Task: estimate the vdW-DF-C09 result for GaIn2P2As (space group I-4m2).
Answer: E_form -0.21 eV atom⁻¹

Task: estimate the DFT (r2SCAN) result for TaHfCN (space group R3m) (remark: doubtful: it includes the strain energy of another functional's geometry).
Answer: E_form -1.30 eV atom⁻¹

Q: What does DFT (r2SCAN) give for Mn2LiF6 (space group C2/c)?
A: The E_form is -2.95 eV atom⁻¹.

Task: estimate the r2SCAN+rVV10 result for Be2CuTi (space group Fm-3m).
Answer: E_form -0.10 eV atom⁻¹

Q: What does r2SCAN+U give for MgMn(CO3)2 (space group R-3)?
A: The E_form is -2.08 eV atom⁻¹.

Q: What does DFT (r2SCAN) give for Gd2MgGe2H (space group P4/mbm)?
A: The E_form is -0.77 eV atom⁻¹.

Task: estimate the DFT (r2SCAN) result for MoW2Cs6O12 (space group Fddd).
Answer: E_form -2.33 eV atom⁻¹

Task: estimate the r2SCAN+D4 result for PtBr2 (space group P21/c).
Answer: E_form -0.28 eV atom⁻¹
In the lab, PtBr2 (phase not stated) shows a formation enthalpy of -82 kJ/mol (298 K).

Q: What does DFT (r2SCAN) give for ThGeS (space group P4/nmm)?
A: The E_form is -1.57 eV atom⁻¹.

Task: estimate the DFT (r2SCAN) result for Co2LaB2C (space group I4/mmm) (spin-restricted).
Answer: E_form -0.27 eV atom⁻¹

Task: estimate the DFT (r2SCAN) result for Ca7H12Cl2 (space group P-6).
Answer: E_form -0.98 eV atom⁻¹

Q: What does r2SCAN+rVV10 give for Ti5HfBa6O18 (space group Amm2)?
A: The E_form is -3.52 eV atom⁻¹.

Task: estimate the DFT (r2SCAN) result for δ-SnAu.
Answer: E_form -0.13 eV atom⁻¹
Measurements on it find a formation enthalpy of -30.5 kJ/mol, or -0.158 eV per atom (at 273 K, by metal solution calorimetry).

Task: estimate the DFT (r2SCAN) result for Lu2MnSi4 (space group Amm2).
Answer: E_form -0.49 eV atom⁻¹

Q: What does DFT (PBE) give for K2TeCl4 (space group P4/mmm)?
A: The E_form is -1.36 eV atom⁻¹.

Task: estimate the DFT (PBE) result for Mo3NbN4 (space group P-6m2) (remark: doubtful: it includes the strain energy of another functional's geometry).
Answer: E_form -0.58 eV atom⁻¹

Q: What does DFT (PBE) give for Al2RuNb (space group I-4m2)?
A: The E_form is -0.36 eV atom⁻¹.

Q: What does DFT (r2SCAN) give for AgSn (space group P63/mmc)?
A: The E_form is 0.10 eV atom⁻¹.

Q: What does r2SCAN+D4 give for As3SeCl (space group P31m)?
A: The E_form is -0.26 eV atom⁻¹.

Q: What does HSE06+D3 give for Pd3KO5 (space group Cm)?
A: The E_form is -0.43 eV atom⁻¹.

Q: What does DFT (r2SCAN) give for Pt9Pd6P2 (space group R-3)?
A: The E_form is -0.18 eV atom⁻¹.

Q: What does DFT (r2SCAN) give for Mn2LuGe2 (space group I4/mmm)?
A: The E_form is -0.50 eV atom⁻¹.

Task: estimate the r2SCAN+rVV10 result for Pt2B (space group P63/mmc).
Answer: E_form -0.19 eV atom⁻¹

Task: estimate the rev-vdW-DF2 result for Bi2Sr2IBr (space group P4mm).
Answer: E_form -1.32 eV atom⁻¹